DFT results

Compound; Symmetry; System; Theory; Remark; Result; measured
orthorhombic Mg2ZnSeS2; Cmc2_1, orthorhombic; point defect N_Se; HSE06; -; "trap level E_t − E_v (3+/2+) 0.13 eV; trap depth E_c − E_t (3+/2+) 3.68 eV; trap level E_t − E_v (2+/1+) 0.29 eV; trap depth E_c − E_t (2+/1+) 3.52 eV; trap level E_t − E_v (1+/0) 0.37 eV; trap depth E_c − E_t (1+/0) 3.44 eV"; -
tetragonal Co2Al2S5; I-4m2, tetragonal; -; r²SCAN+rVV10; -; "maximum local moment m_max 2.34 Bohr magnetons; net magnetization 0.00 T"; -
β-acetonitrile (C2H3N); -; -; HSE06+D3; -; "unit-cell parameter b 5.199 Å; unit cell dimension c 7.739 Å; crystallographic density D_x 1.128 g cm⁻³; average nearest-neighbor distance ⟨d_NN⟩ 1.112 Å; minimum distance from C to its nearest neighbors 1.090 Å; d_max from C to its first coordination shell 1.155 Å"; a = 6.187, b = 5.282, c = 7.887 Å (206 K, diffraction, on the paper's own axes)
triclinic Au2ZnSiSeTe3; P1, triclinic; -; r2SCAN; -; average electron effective mass 0.30 m0; -
AgCuAl2Te4; I-4; (101) surface, ending in Cu over Te, from the bulk band edges; r²SCAN+rVV10; -; valence band maximum below the vacuum level 5.11 eV; -
a-SiO2/largely crystalline HfO2 stack with a dipole layer of 50% Be/50% Tm oxide; -; -; r2SCAN; a learned potential made the glass; "V_th shift -0.060 V; thickness increase 1.783 Å; (E − E_crystalline oxide) per cation 0.303 eV"; -
triclinic ZnS2O7; P-1, triclinic; negative charge carriers (e⁻); r²SCAN with spin–orbit coupling; -; "peak thermoelectric power factor per relaxation time at 300 K 3.1 ×10¹⁰ W/(m K² s); peak thermoelectric power factor per relaxation time at 600 K 8.5 ×10¹⁰ W/(m K² s); peak thermoelectric power factor per relaxation time at 900 K 15 ×10¹⁰ W/(m K² s)"; -
tetragonal PaTa; P4/nmm, tetragonal; (110) slab; r2SCAN; -; surface energy per unit area 1.88 J/m2; -
tetragonal Mg3ZrIn4; I4/mmm, tetragonal; -; r2SCAN; -; "nearest-neighbour Mg–In distance 3.12 Å; nearest-neighbour Zr–In distance 3.13 Å"; -
triclinic C21H44LiN3Si2; P1, triclinic; -; r²SCAN+rVV10; -; "convex hull distance ΔE_hull 118 meV/atom; cohesive energy E_c 4.29 eV/atom; crystallographic density D_x 1.12 g cm⁻³"; -
film of face-centered cubic Au (111) on monoclinic ScNbO4 (010); -; -; r²SCAN+rVV10; -; "shortest distance across the interface 2.51 Å; interfacial dipole shift 0.571 eV"; -
orthorhombic Sr3Ir2In3; Cmcm, orthorhombic; -; r2SCAN; -; "plasma frequency ω_p 2.76 eV; rms band velocity at the Fermi level 3.43 ×10⁵ m/s; ρ_0λ product 25.6 ×10⁻¹⁶ Ω m²; lowest Drude plasma frequency 1.42 eV; maximum Drude plasma frequency 3.37 eV; ρ × λ (best axis) 15.4 ×10⁻¹⁶ Ω m²"; -
monoclinic Ba2VBr6; P2_1/c, monoclinic; -; r²SCAN+U+rVV10; -; enthalpy of formation -2.10 eV/atom; -
hexagonal Zr4PN3; P6_3/mmc, hexagonal; -; r2SCAN; -; "σ_abs/V for a small spherical nanoparticle in water at λ = 400–700 nm 30 μm²/μm³; σ_abs/V for a small spherical nanoparticle in water at λ = 700–1350 nm 3.2 μm²/μm³"; -
monoclinic C10H5Cl4NS2; P2_1, monoclinic; -; r²SCAN+rVV10; -; "C44 -0.1 GPa; C55 7.0 GPa; C66 2.5 GPa; C15 4.1 GPa; C25 -1.3 GPa; C35 1.9 GPa"; -
non-crystalline germanium-tellurium-selenium-sulfur (34 at.% Ge, 26 at.% Te, 30 at.% Se and 10 at.% S); -; -; r²SCAN+rVV10; a learned potential made the glass; mass density ρ_m 4.57 g cm⁻³; -